crystal & symmetry & system & functional & result & experimental value \\
\hline
PdPb2Cl6 & P2_1/c, monoclinic & - & r2SCAN+rVV10 & shear modulus 12.4 GPa; Young's modulus 32.8 GPa; Poisson ratio 0.33; density 5.39 g/cm³; hydrostatic bulk modulus 30.6 GPa; universal anisotropy index 1.5 & - \\
B2 RuAl & Pm-3m & - & r2SCAN+D3 & isotropic shear modulus 121 GPa; isotropic Young's modulus 309 GPa; isotropic Poisson's ratio 0.276; elastic constant C11 359 GPa; elastic constant C12 165 GPa; elastic constant C13 165 GPa & shear modulus = 106 GPa (polycrystal, experimental column of Table 8), Young's modulus = 267 GPa (B2), Poisson's ratio = 0.28 (polycrystal, experimental column of Table 8) \\
MnCrSb2 & P-3m1, trigonal & - & r2SCAN+DMFT at 600 K with a fixed double counting, paramagnetic & paramagnet's gap by DMFT 0.0 eV; largest instantaneous local moment along one axis by DMFT 3.66 μB; paramagnet's largest lasting local moment along one axis by DMFT 3.45 μB & - \\
Al7Ag2Sr3(0001) surface & R-3m, rhombohedral & half a layer of Al termination above Sr & r²SCAN & tensile surface stress averaged over directions 1.7 N/m & - \\